Computed values

formula, space group, case, experiment, theory, remark, result
monoclinic CsMgO₄P, P2₁/c, -, -, r2SCAN, -, Cs RMS displacement per axis at 0 K 0.050 angstrom; Mg RMS displacement per axis at 0 K 0.052 angstrom; P RMS displacement per axis at 0 K 0.045 angstrom; O RMS displacement per axis at 0 K 0.071 angstrom
orthorhombic As₆Ca₅Ga₂, Pbam, holes, -, HSE06 + SOC, -, maximum S²σ/τ at 300 K 14 ×10¹⁰ W/(m K² s); maximum S²σ/τ at 600 K 23 ×10¹⁰ W/(m K² s); maximum S²σ/τ at 900 K 29 ×10¹⁰ W/(m K² s)
triclinic F₈MoNaSn₂, P1̄, -, -, HSE06, -, calculated minimum direct band gap 3.42 eV
In2TeO6, P321, "O vacancy, site 6g at 0.13 0.59 0.27", -, r2SCAN with HSE06 band edges, further charges may be stable, number of unpaired spins in charge state +2 0.00; number of unpaired spins in charge state +1 1; number of unpaired spins in charge state 0 0.00
orthorhombic AlO₃Ti, Pnma, +4.5% biaxial strain parallel to (001), -, r2SCAN, -, a-axis lattice constant 5.428 angstrom; lattice parameter b 7.420 angstrom; cell length c 4.728 angstrom; density 4.285 g/cc; mean nearest-neighbor separation 1.924 angstrom; shortest center-to-vertex distance in the Ti coordination polyhedron 2.022 angstrom
cubic Mo, Im3̄m, -0.5% [110] uniaxial strain, "Mo (Im-3m): product of resistivity and mean free path 7.7 10⁻¹⁶ Ω m² (film, 295 K, by Fuchs' model, Fuchs-Sondheimer fit of resistivity against thickness); unstrained Mo (Im-3m): plasma energy 7.5 eV", PBEsol, -, "density of states N(E) averaged over approximately EF ± 0.2 eV 0.616 states/eV per atom; average vF 8.043 10⁵ m/s; unscreened plasma energy averaged over polarisation directions 8.841 eV; bulk resistivity × MFP, directional mean 5.876 10⁻¹⁶ Ω m²; strain energy 0.418 meV/atom; applied uniaxial stress (σ > 0 for tension) -1.652 GPa"
triclinic CoNi₄Pt₇, P1̄, -, -, r2SCAN, -, Co 3d partial density of states at the Fermi level per eV per Co atom 0.88; Ni 3d partial density of states at the Fermi level per eV per Ni atom 1.20; Pt 5d partial density of states at the Fermi level per eV per Pt atom 0.63
Y3Sc2GaN6, Cm, -, -, HSE06, -, calculated largest spacing between adjacent energy levels near the Fermi level 1.684 eV; calculated HOMO-LUMO gap 1.684 eV
hexagonal Ca₃InNa₃P₄, P6₃mc, -, -, r2SCAN, -, clamped-ion dielectric permittivity ε(∞) 6.59; ionic dielectric constant 8.27; index of refraction 2.57; linear birefringence 0.134; normal-incidence reflectivity from ε∞ 0.193; electronic polarizability 41.8 Å³ per formula unit
orthorhombic BCsNa₂S₃, Pmmn, -, -, r2SCAN+rVV10, -, dNN(B–S) 1.81 angstrom; dNN(Na–S) 2.74 angstrom; dNN(Cs–S) 3.53 angstrom
ZrGeF6, Cmme, -, -, r2SCAN+rVV10, -, me* 6.80 m_e
trigonal H₆LiNa₂Rh, P3̄m1, +1.6% biaxial strain parallel to (0001), -, HSE06+BSE, -, spectral position of the lowest-energy bright exciton 3.668 eV; index of refraction at 589 nm (excitons included) 2.047
hexagonal La₂O₃, P3̄m1, N–Ge complex (N_O–Ge_La), -, r2SCAN, the host may rearrange around N_O(+1), binding energy Eb (isolated defects minus complex) for Ge_La• + N_O• ⇌ (Ge_La-N_O)•• 1.18 eV
orthorhombic ordered In₂Se₀.₅S₂.₅, Imma, -, -, r2SCANh, -, calculated VBM–CBM gap 1.53 eV
tetragonal PbRb, I4₁/acd, -, -, r2SCAN, -, energy separation between the two highest valence bands 0.21 eV
trigonal MgAl₂C₂(0001) grown on cuprite Cu₂O(111), -, -, -, r2SCAN+rVV10, -, work of separation 2.06 J/m²; closest atomic contact across the interface 1.82 angstrom; interfacial dipole energy -0.932 eV
monoclinic HfO₂, -, vacancy–S complex (V_O–S_O), -, r2SCAN, S_O–v_O(+6) is lower with its parts further apart; S_O–v_O(+6) has rearranged away from the named sites; S_O–v_O(+6) may not be converged; the host may rearrange around S_O–v_O(+6); a level of S_O–v_O may be missing, (+6/+4) defect level above the top of the valence band -0.09 eV
RbHBrCl, Cm, -, -, r2SCAN + SOC, -, r2SCAN band gap with spin-orbit coupling 5.25 eV
monoclinic Bi₂O₁₂PdSe₄, P2₁/c, -, "band gap 2.06 eV (powder, diffuse reflectance absorption edge)", HSE06, -, calculated VBM–CBM gap 3.87 eV
monoclinic AgGa₂Zr₂, C2/m, -, -, r2SCAN, -, unscreened free-electron (Drude) plasma energy 2.97 eV; smallest principal Drude plasma energy ħω_p 2.70 eV; energy of the lowest-lying plasmon 14.65 eV; opaque-surface solar absorptance α_sol 46 %; visible light transmittance of a 10 nm film 31 %; hyperbolic spectral bandwidth Δ(ħω) 0.00 eV
trigonal CdMg₂O₃, P3̄m1, -, -, r2SCAN, -, Mg RMS displacement per axis at 0 K 0.049 angstrom; Cd RMS displacement per axis at 0 K 0.035 angstrom; O RMS displacement per axis at 0 K 0.054 angstrom
trigonal F₆InTl, P3̄, -, -, PET-MAD-S 1.6 (machine-learned potential), doubtful: it relaxed to a cell whose proportions differ from the given one's by over 8%, mean atomic volume 15.0 Å³ per atom
Tl2CaMnBr6, R-3, -, -, r2SCAN+U+rVV10, -, Br quadrupolar coupling magnitude 90.5 MHz; Br NQR frequency ν_NQR (highest line) 45.3 MHz
Y2Si2O7, P21/m, +0.5% biaxial strain in the (010) plane, unstrained Y2Si2O7 (P21/m): volume 12.79 Å³/atom (diffraction), PBEsol, -, mean atomic volume 12.8 Å³ per atom